Calculated properties

HSE06 hybrid DFT gives SrAgZn (space group P4/nmm) (on the lattice of SrPtZn) a DOS within ~0.2 eV of E_F of 0.541 states/eV per atom.

r2SCAN meta-GGA gives K4SrSi3O9 (space group Ama2, No. 40) an electron occupation of the 3p subshell per potassium atom of 6.0, an occupied K 3p band center relative to the valence band maximum of -11.78 eV, an electron occupation of the 3p subshell per silicon atom of 0.9, an occupied Si 3p band center relative to the valence band maximum of -3.85 eV, an electron occupation of the 2p subshell per oxygen atom of 5.2 and an occupied O 2p band center relative to the valence band maximum of -2.01 eV.

r²SCAN+rVV10 gives Sr3Sb2O (space group Cmcm, No. 63) an unscreened free-electron (Drude) plasma energy of 4.22 eV, an unscreened plasma energy (minimum over polarisation directions) of 0.13 eV, a lowest plasmon excitation energy of 2.59 eV, a width of the transparent region above the plasmon frequency of 0.28 eV and a percentage of solar radiation absorbed by an opaque slab of 51 %.

PBE0-1/3+SOC gives NaBrF2 (space group P63/mmc, No. 194) a cell volume per atom of 18.3 Å³/atom.

HSE06 with spin–orbit coupling gives the AlN/AlGaN (68.75% Al) heterojunction grown on Al0.6875Ga0.3125N(0001) (remark: this method failed a lab check: barrier for holes) a valence band offset of AlN with respect to Al0.6875Ga0.3125N of -0.154 eV.

r2SCAN meta-GGA predicts that Y6Al2CN (space group Fm-3m, No. 225) has a cell volume per atom of 22.5 Å³/atom.

r2SCAN meta-GGA gives Nb4N5 (space group I4/m, No. 87) a single-crystal elastic constant C16 of -48.2 GPa.

r²SCAN shifted to the HSE06 gap with spin–orbit coupling predicts that Cs3BiCl6 (space group C2/c, No. 15) has an energy at which direct absorption first reaches 1 per micrometre of 3.78 eV, a theoretical absorption onset relative to the band gap of 0.06 eV, an energy at which direct absorption first reaches 10 per micrometre of 3.88 eV, an α at 589 nm (direct transitions only) of 0.00 per μm and a η_max of an ideal 0.5 μm thick solar cell (direct transitions only) of 0.4 %.

r²SCAN+rVV10 gives SrSnTe2 (space group R-3m, No. 166) (at 300 K) a lattice heat conductivity of 1.7 W/mK, an isotopically pure κ_ph of 1.7 W/mK, a lattice thermal conductivity of a polycrystal with 100 nm grains of 1.4 W/mK, a lattice contribution to the thermal diffusivity of 1.4 mm²/s, a C_V per unit volume of 1.17 MJ/(m³ K) and a C_v-weighted anharmonic phonon linewidth as % of frequency of 4.7.

r²SCAN with spin–orbit coupling gives PtBe5 (space group F-43m, No. 216) (remark: The undoped crystal's own electrons and holes change the coefficient by 10 μV/K or more up to 10¹⁹ per cm³ at 300 K, up to 10²⁰ at 600 K and up to 10²⁰ at 900 K, and the second set's often at heavier doping and lower temperature too. Those values hang on the gap, and on giving electrons and holes the same relaxation time. HSE06 gives these bands a gap of 0.31 eV) an undoped Seebeck coefficient at 300 K in the density-of-states scattering model of 111 μV K⁻¹, an undoped Seebeck coefficient at 600 K in the density-of-states scattering model of 126 μV K⁻¹ and an undoped Seebeck coefficient at 900 K in the density-of-states scattering model of 110 μV K⁻¹.

r²SCAN+U gives CuGaO3 (space group R-3, No. 148) a cell volume per atom of 9.6 Å³/atom.

r2SCAN meta-GGA predicts that K2MgRuH6 (space group P-3m1, No. 164) (at 300 K) has a median mean free path Λ of thermal energy carriers of 24 nm and a v_median of heat-carrying phonons of 4.6 km/s.

r2SCAN meta-GGA predicts that Cu5(SeO3)4Cl2 (space group P21/c, No. 14) has a single-crystal elastic constant C11 of 89.1 GPa, a single-crystal elastic constant C12 of 18.5 GPa, a single-crystal elastic constant C13 of 37.8 GPa, a single-crystal elastic constant C22 of 50.8 GPa, a single-crystal elastic constant C23 of 22.5 GPa and a single-crystal elastic constant C33 of 65.2 GPa.

CHGNet 0.3.0 (machine-learned potential) predicts that M'-YTaO4 (space group P2/c) (+2% biaxial strain in the (100) plane) has a cell volume per atom of 13.0 Å³/atom. Experiment gives unstrained YTaO4 (P2/c) a volume of 12.22 Å³/atom (diffraction).

r²SCAN+rVV10 with HSE06 band edges predicts that Tm on Li's site in LiAl(NH2)4 (space group P21/c) (in equilibrium with the phases into which the crystal would decompose) (remark: further charges may be stable) has a defect formation enthalpy with the Fermi energy at midgap of 1.56 eV.

r2SCAN meta-GGA predicts that Y3RuO6 (space group R-3, No. 148) (at 300 K) has a wavenumber below which vibrational modes carry 50% of the heat current of 62 cm^-1 and a wavenumber below which vibrational modes carry 90% of the heat current of 171 cm^-1.